C15H17N3 (P-1); HSE06; computed least direct gap 3.60 eV; computed band gap with spin-orbit coupling 3.55 eV
BiNaTe₂ (#141); HSE06; computed least direct gap 0.80 eV
VRb₂CsTe₄ (#36); HSE06; computed least direct gap 1.57 eV
Sn₂MgO₃ (#62); HSE06; computed least direct gap 2.04 eV
RuCd2H6 (Fm-3m); HSE06; computed least direct gap 4.18 eV; computed band gap with spin-orbit coupling 3.87 eV
C₂₀H₁₇O₂P (#9); HSE06; computed least direct gap 4.29 eV; computed band gap with spin-orbit coupling 4.29 eV
Co₂Sr₅N₄ (#130); HSE06; computed least direct gap 1.45 eV
AlTiTaO6 (P21212); HSE06; computed least direct gap 4.31 eV; computed band gap with spin-orbit coupling 4.21 eV
PbSCNCl (#62); HSE06; computed least direct gap 4.02 eV; computed band gap with spin-orbit coupling 3.34 eV; computed least direct gap with spin-orbit coupling 3.38 eV
Am₂CaRa₃O₉ (#164); HSE06; computed least direct gap 3.00 eV
Bi₂OF₄ (#166); HSE06+D3; computed least direct gap 5.30 eV; density 7.52 g/cm³; energy above competing phases 113 meV/atom
TaLuNaK₃O₆ (#5); r2SCANh; computed least direct gap 5.55 eV; density 5.70 g/cm³
PuNiCl₆ (#12); HSE06; computed least direct gap 2.50 eV
AuCs₃Ge₄ (#59); HSE06; computed least direct gap 1.45 eV; computed band gap with spin-orbit coupling 1.24 eV
Hg₃AsS₄Cl (#186); HSE06; computed least direct gap 2.73 eV; computed band gap with spin-orbit coupling 2.34 eV; computed least direct gap with spin-orbit coupling 2.72 eV [experimental value: optical gap 2.41 eV (taken as an indirect gap, at room temperature, from a Tauc plot of absorption, on a single crystal)]
V₄Cr₂O₁₃ (#14); r2SCAN+U; computed least direct gap 2.15 eV [experimental value: V4Cr2O13 (P21/c): band gap 2.52 eV (film, UV-vis spectroscopy)]
defect chalcopyrite Ga₂ZnS₄; HSE06+D3; computed least direct gap 3.69 eV; computed band gap with spin-orbit coupling 3.65 eV; density 3.92 g/cm³; energy above competing phases -33 meV/atom [experimental value: density 3.8 g/cm³ (defect chalcopyrite, structure assignment uncertain)]
KCu₄P₃O₁₂ (#2); HSE06; computed least direct gap 3.82 eV
Pd₂CaSr₇O₁₂ (#155); HSE06; computed least direct gap 3.44 eV; computed band gap with spin-orbit coupling 3.44 eV
NpAg₂I₈ (#12); r2SCAN+rVV10; computed least direct gap 1.04 eV; computed band gap with spin-orbit coupling 0.88 eV
OsCsCl₆ (#166); r2SCAN+rVV10; computed least direct gap 1.37 eV; computed band gap with spin-orbit coupling 1.15 eV
VSc₃O₆ (#148); GW (G₀W₀@r2SCAN); computed least direct gap 2.24 eV; computed band gap with spin-orbit coupling 2.24 eV; distance between the two spins' valence tops 3.31 eV; distance between the two spins' conduction bottoms 0.94 eV; quasiparticle weight at valence top 0.69; quasiparticle weight at conduction bottom 0.70
Al₆OsRu (#65); HSE06; computed least direct gap 1.30 eV; density 5.43 g/cm³; energy above competing phases 37 meV/atom
Cs₂Se₃ (#36); r2SCAN+rVV10; computed least direct gap 1.11 eV
AsP₃ (#160); HSE06; computed least direct gap 2.03 eV; computed band gap with spin-orbit coupling 0.65 eV
SnSiSe₃ (#9); HSE06; computed least direct gap 1.47 eV; computed band gap with spin-orbit coupling 1.29 eV
VScO₄ (#12); r²SCAN; computed least direct gap 2.79 eV [experimental value: VScO4 (I41/amd): optical gap 3.49 eV (77 K, lowest band of the luminescence excitation spectrum)]
Os₄Re₄Ge₁₃ (#15); HSE06; computed least direct gap 1.03 eV
Cs₂SBr₆ (#225); r2SCAN+rVV10; computed least direct gap 1.94 eV
ZnCdF₅ (#15); HSE06; computed least direct gap 0.46 eV
M'-type TaDyO₄; HSE06 (remark: 4f levels left out); computed least direct gap 6.12 eV; computed band gap with spin-orbit coupling 5.63 eV; computed least direct gap with spin-orbit coupling 6.07 eV
Ga₃InSb₄ (#215); HSE06; computed least direct gap 0.53 eV; computed band gap with spin-orbit coupling 0.28 eV; computed least direct gap with spin-orbit coupling 0.28 eV [experimental value: Ga0.75In0.25Sb (alloy, F-43m): band gap 0.5 eV (polycrystal, 300 K, electrical and optical)]